DFT results

When Sn3S13 (Cm) is calculated with DFT (r2SCAN), the formation energy from the elements is -0.25 eV per atom.
We ran PBEsol+DMFT at 600 K with U = 6.6 eV and a fixed double counting on LaCo2As2 (#139) (u: 6.6, double counting: fixed, kelvin: 600) and found that its spectral weight on magnetic ions normalised to the total at the poorer edge of the DMFT energy gap, assigned 0 if there is no gap or a broad band sets it is 0.0 %.
When antifluorite Be2B (#225) is calculated with DFT (PBE), the volume per atom is 8.0 Å³ per atom. Experimentally, it has a volume of 8.49 Å³/atom (diffraction).
When LuI2Br (P-1) is calculated with hybrid DFT (HSE06), the calculated Eg is 4.18 eV.
We ran DFT (r2SCAN) on NiBe3 (#139) and found that its mass per unit volume is 4.26 g/cm³, its decomposition energy ΔEd (compound minus competing phases) is 12 meV per atom, its cohesive energy is 4.30 eV per atom and its density of states at the Fermi energy is 0.23 per eV per atom.
When Na2HgO2 (#139) (-4.5% biaxial strain in the (001) plane) is calculated with PBE+D3 (remark: doubtful), the harmonic average of the effective mass of holes over crystal directions is 1.844 m₀.
When Cr5O8 (#2) is calculated with DFT (r2SCAN), the mass per unit volume is 5.11 g/cm³.
When GaBAs2 (#160) is calculated with DFT (PBEsol), the isotropic shear modulus μ (Hill approximation) is 64.42 GPa, the VRH-averaged elastic modulus E is 156.6 GPa, the second-order elastic constant C11 is 174.0 GPa, the second-order elastic constant C12 is 44.70 GPa and the second-order elastic constant C13 is 42.04 GPa.
When B2 RhAl is calculated with WC, the average DOS within approximately ±0.4 eV of the Fermi level is 0.322 states/eV per atom.
When Cs2K2Ti3F13 (#123) is calculated with r2SCAN+U, the site magnetic moment (max.) is 0.70 Bohr magnetons and the Js is 0.00 T.
We ran DFT (LDA) on Ti2CGe MAX phase (P63/mmc) (at 12 GPa) and found that its average DOS within approximately ±0.2 eV of the Fermi level is 0.349 states/eV per atom.
We ran PBEsol on HSE06 bands with spin–orbit coupling on BeZnSeTe (#160) (-2% biaxial strain in the (0001) plane) and found that its isotropically averaged electron mobility μe at 300 K is 913.5 cm2/V·s, its mean mobility of electrons parallel to the strained plane at T = 300 K is 879.7 cm2/V·s, its electron drift mobility at 300 K, perpendicular to the strain plane is 981.1 cm2/V·s, its directionally averaged hole mobility at 300 K is 293.9 cm2/V·s, its in-plane averaged hole mobility μh (strained plane, T = 300 K) is 387.3 cm2/V·s and its hole mobility μ⊥ at 300 K (perpendicular to the strain plane) is 107.2 cm2/V·s.
We ran DFT (r2SCAN) on La3GeN (#62) and found that its site magnetic moment (max.) is 0.14 Bohr magnetons, its Js is 0.15 T and its abs((N_↑ − N_↓)/(N_↑ + N_↓)) at EF is 12 %.
When W3Cu (#221) is calculated with revPBE, the volume per atom is 15.4 Å³ per atom.
When NaLi3WO5 (#2) is calculated with DFT (r2SCAN), the volume per atom is 9.7 Å³ per atom.
When ordered PbS0.2Te0.8 (#139) (at 1.5 GPa) is calculated with DFT (PBE), the calculated Eg is 0.41 eV.
We ran optB86b-vdW on InSnSeCl (Pmn21) and found that its volume per atom is 27.6 Å³ per atom.
We ran DFT (PBEsol) on Li2Ti4N5 (#164) and found that its formation energy from the elements is -1.57 eV per atom.
When chalcopyrite AgGaSe2 (I-42d) is calculated with hybrid DFT (HSE06), the magnetic moment per atom is 0.00 Bohr magnetons per atom.
When Tl2Tc3Se6 (C2/c) is calculated with DFT (r2SCAN), the mass per unit volume is 7.27 g/cm³, the decomposition energy ΔEd (compound minus competing phases) is -75 meV per atom and the cohesive energy is 4.07 eV per atom.
We ran DFT (r2SCAN) on FeRhPtCu (#216) and found that its mass per unit volume is 13.02 g/cm³, its cohesive energy is 5.15 eV per atom and its density of states at the Fermi energy is 0.273 per eV per atom.
We ran DFT (r2SCAN) on Rb2NaIrBr6 (#225) (no spin) and found that its mass per unit volume is 4.64 g/cm³ and its cohesive energy is 3.07 eV per atom.
We ran GFN1-xTB (tight binding) on zinc-blende BeTe (+1.6% biaxial strain in the (001) plane, other dimensions held) and found that its E(ε) − E(0) is 6.773 meV per atom and its mean in-plane normal stress in the tension-positive convention is 3.051 GPa.
We ran phonons alone in r2SCAN, at 300 K on Li5MgSi2 (#115) and found that its electron MFP at 300 K from r²SCAN is 12.2 nm.